r2SCAN+U and HSE06 predicts that tavorite lithium nickel fluorosulfate has a high-frequency dielectric constant ε∞ of 2.58, an ε_ionic of 4.01, a real part of the refractive index of 1.61, an optical anisotropy Δn of 0.038, a below-gap reflectance of 0.054 and an electronic polarisability of 7.12 Å³ per formula unit.
HSE06 predicts that BaHfN2 (P4/nmm) has a high-frequency dielectric constant ε∞ of 5.98, a real part of the refractive index of 2.45, an optical anisotropy Δn of 0.037, a below-gap reflectance of 0.176 and an electronic polarisability of 10.7 Å³ per formula unit.
HSE06 gives monoclinic tin(II) monofluorophosphate (P21/c, no. 14) a high-frequency dielectric constant ε∞ of 3.04, a real part of the refractive index of 1.74, an optical anisotropy Δn of 0.062, a below-gap reflectance of 0.073 and an electronic polarisability of 8.39 Å³ per formula unit.
r2SCAN+U and HSE06 predicts that monoclinic O5 Si1 Sr1 V1 (C2/c, no. 15) (remark: has imaginary modes) has a high-frequency dielectric constant ε∞ of 4.17, a real part of the refractive index of 2.04, an optical anisotropy Δn of 0.350, a below-gap reflectance of 0.117, an electronic polarisability of 11.7 Å³ per formula unit and a maximum polar-mode LO frequency ωLO of 997 cm^-1.
HSE06 predicts that ilmenite-type TiSnO3 (R-3, no. 148) has a high-frequency dielectric constant ε∞ of 5.20, a real part of the refractive index of 2.28, an optical anisotropy Δn of 0.179, a below-gap reflectance of 0.152 and an electronic polarisability of 10.6 Å³ per formula unit.
HSE06 predicts that Sr2MgAs2 (Cmc21) has a high-frequency dielectric constant ε∞ of 7.33, a real part of the refractive index of 2.71, an optical anisotropy Δn of 0.043, a below-gap reflectance of 0.212 and an electronic polarisability of 23.1 Å³ per formula unit.
HSE06 gives orthoferrite ytterbium ferrite a high-frequency dielectric constant ε∞ of 5.04, a real part of the refractive index of 2.25, an optical anisotropy Δn of 0.045, a below-gap reflectance of 0.147 and an electronic polarisability of 7.56 Å³ per formula unit. In experiments on YbFeO3 (Pnma), the size of the birefringence is 0.042 (orthorhombic perovskite, at 633 nm).
HSE06 gives hexagonal Ag1 As1 Ba1 (P63/mmc, no. 194) a high-frequency dielectric constant ε∞ of 11.1, a real part of the refractive index of 3.33, an optical anisotropy Δn of 0.725, a below-gap reflectance of 0.289 and an electronic polarisability of 15.1 Å³ per formula unit.
r2SCAN and r2SCAN+rVV10 predicts that rhombohedral cadmium sulfide (R3m, no. 160) has a high-frequency dielectric constant ε∞ of 5.42, an ε_ionic of 3.34, a real part of the refractive index of 2.33, an optical anisotropy Δn of 0.009, a below-gap reflectance of 0.159 and an electronic polarisability of 7.12 Å³ per formula unit. As measured, CdS (P63mc) has a size of the birefringence of 0.018 (single crystal, at 650 nm). As measured, CdS (phase not stated) has a refractive index of 2.5 (average index, visible). As measured, CdS (wurtzite, P63mc) has an electronic permittivity of 5.2 (298 K).
HSE06 predicts that orthorhombic C6H4Cu2N2S2 (Ama2, no. 40) has a high-frequency dielectric constant ε∞ of 3.89, a real part of the refractive index of 1.97, an optical anisotropy Δn of 0.467, a below-gap reflectance of 0.107 and an electronic polarisability of 22.7 Å³ per formula unit.
HSE06 gives orthorhombic O6 P2 Pd1 (Pmna, no. 53) a high-frequency dielectric constant ε∞ of 2.83, a real part of the refractive index of 1.68, an optical anisotropy Δn of 0.196, a below-gap reflectance of 0.065 and an electronic polarisability of 11.0 Å³ per formula unit.
PBE0 gives monoclinic F6 Sn1 Zr1 (P2/c, no. 13) a high-frequency dielectric constant ε∞ of 2.70, a frequency of the lowest-lying optic mode at the zone centre of 54 cm^-1 and a highest phonon frequency at Γ with the non-analytical term correction of 591 cm^-1.
r²SCAN gives orthorhombic Ho1 P1 S1 (Pnma, no. 62) a high-frequency dielectric constant ε∞ of 11.2, an ε_ionic of 7.25, a real part of the refractive index of 3.35, an optical anisotropy Δn of 0.518, a below-gap reflectance of 0.291 and an electronic polarisability of 10.8 Å³ per formula unit.
r2SCAN and r2SCAN+rVV10 gives tetragonal As2 Ca2 O1 Sr2 (I4/mmm, no. 139) a high-frequency dielectric constant ε∞ of 6.77, an ε_ionic of 11.1, a real part of the refractive index of 2.60, an optical anisotropy Δn of 0.098, a below-gap reflectance of 0.198 and an electronic polarisability of 26.7 Å³ per formula unit.
r2SCAN and HSE06 gives orthorhombic lithium ozonide (Imm2, no. 44) a high-frequency dielectric constant ε∞ of 2.86, an ε_ionic of 4.76, a real part of the refractive index of 1.69, an optical anisotropy Δn of 0.454, a below-gap reflectance of 0.066 and an electronic polarisability of 3.55 Å³ per formula unit.
HSE06 gives hematophanite (Pb4Fe3O8Cl) a high-frequency dielectric constant ε∞ of 6.01, a real part of the refractive index of 2.45, an optical anisotropy Δn of 0.051, a below-gap reflectance of 0.177 and an electronic polarisability of 35.3 Å³ per formula unit.
HSE06 predicts that rhombohedral indium iodate (R-3, no. 148) has a high-frequency dielectric constant ε∞ of 3.72, a real part of the refractive index of 1.93, an optical anisotropy Δn of 0.112, a below-gap reflectance of 0.101 and an electronic polarisability of 21.8 Å³ per formula unit.
r²SCAN gives Hf2(CN2)N2 (P-3m1) a high-frequency dielectric constant ε∞ of 5.95, an ε_ionic of 11.4, a real part of the refractive index of 2.44, an optical anisotropy Δn of 0.335, a below-gap reflectance of 0.175 and an electronic polarisability of 12.8 Å³ per formula unit.
r2SCAN and r2SCAN+rVV10 gives trigonal Cd1 Mg1 Te2 (P3m1, no. 156) a high-frequency dielectric constant ε∞ of 7.72, a real part of the refractive index of 2.78, an optical anisotropy Δn of 0.147, a below-gap reflectance of 0.222, an electronic polarisability of 20.4 Å³ per formula unit and a maximum polar-mode LO frequency ωLO of 260 cm^-1.
r2SCAN and r2SCAN+rVV10 gives orthorhombic Ba1 S2 Zn1 (Pnma, no. 62) a high-frequency dielectric constant ε∞ of 4.84, an ε_ionic of 6.45, a real part of the refractive index of 2.20, an optical anisotropy Δn of 0.075, a below-gap reflectance of 0.141 and an electronic polarisability of 13.8 Å³ per formula unit.
r²SCAN gives orthorhombic B2 F1 La1 O4 (Pbca, no. 61) a high-frequency dielectric constant ε∞ of 2.95, an ε_ionic of 7.09, a real part of the refractive index of 1.72, an optical anisotropy Δn of 0.108, a below-gap reflectance of 0.070 and an electronic polarisability of 8.99 Å³ per formula unit.
r2SCANh gives monoclinic Hg2 Mg3 Se5 (C2, no. 5) a high-frequency dielectric constant ε∞ of 5.67, a frequency of the lowest-lying optic mode at the zone centre of 31 cm^-1 and a highest phonon frequency at Γ with the non-analytical term correction of 318 cm^-1.
HSE06 gives K2FeF4 (I4/mmm) a high-frequency dielectric constant ε∞ of 2.04, a real part of the refractive index of 1.43, an optical anisotropy Δn of 0.011, a below-gap reflectance of 0.031 and an electronic polarisability of 6.90 Å³ per formula unit.
r2SCAN+U and HSE06 predicts that trigonal Ag2 Fe1 Ga1 O4 (P-3m1, no. 164) has a high-frequency dielectric constant ε∞ of 5.60, an ε_ionic of 6.17, a real part of the refractive index of 2.37, an optical anisotropy Δn of 0.118, a below-gap reflectance of 0.165 and an electronic polarisability of 14.1 Å³ per formula unit.
HSE06 gives Ca3Cr2O8 (C2) a high-frequency dielectric constant ε∞ of 3.82, a real part of the refractive index of 1.96, an optical anisotropy Δn of 0.026, a below-gap reflectance of 0.104 and an electronic polarisability of 18.8 Å³ per formula unit.
r²SCAN gives wurtzite-derived Zn2PN3 a high-frequency dielectric constant ε∞ of 5.03, an ε_ionic of 5.43, a real part of the refractive index of 2.24, an optical anisotropy Δn of 0.014, a below-gap reflectance of 0.147 and an electronic polarisability of 8.57 Å³ per formula unit.
HSE06 predicts that rhombohedral F4 H3 K1 (R-3c, no. 167) has a high-frequency dielectric constant ε∞ of 1.75, a real part of the refractive index of 1.32, an optical anisotropy Δn of 0.048, a below-gap reflectance of 0.019 and an electronic polarisability of 4.37 Å³ per formula unit.
r²SCAN predicts that tetragonal Mg1 Ni2 Sb2 Ti1 (I-42d, no. 122) has a high-frequency dielectric constant ε∞ of 20.2, an ε_ionic of 5.67, a real part of the refractive index of 4.49, an optical anisotropy Δn of 0.026, a below-gap reflectance of 0.404 and an electronic polarisability of 21.8 Å³ per formula unit.
HSE06 gives In2GaAs3 (I-4m2) a high-frequency dielectric constant ε∞ of 11.6, a real part of the refractive index of 3.41, an optical anisotropy Δn of 0.015, a below-gap reflectance of 0.298 and an electronic polarisability of 29.2 Å³ per formula unit.
HSEsol gives wurtzite zinc telluride (P63mc, no. 186) a high-frequency dielectric constant ε∞ of 7.32, a frequency of the lowest-lying optic mode at the zone centre of 42 cm^-1 and a highest phonon frequency at Γ with the non-analytical term correction of 212 cm^-1. Experiment gives ZnTe (F-43m) an electronic permittivity of 7.28.
HSE06 gives trigonal F6 Mn1 Ni2 (P-31m, no. 162) a high-frequency dielectric constant ε∞ of 2.42, a real part of the refractive index of 1.56, an optical anisotropy Δn of 0.034, a below-gap reflectance of 0.047 and an electronic polarisability of 8.06 Å³ per formula unit.
HSE06 predicts that hexagonal K6 Mn1 Te4 (P63mc, no. 186) has a high-frequency dielectric constant ε∞ of 3.80, a real part of the refractive index of 1.95, an optical anisotropy Δn of 0.029, a below-gap reflectance of 0.104 and an electronic polarisability of 49.1 Å³ per formula unit.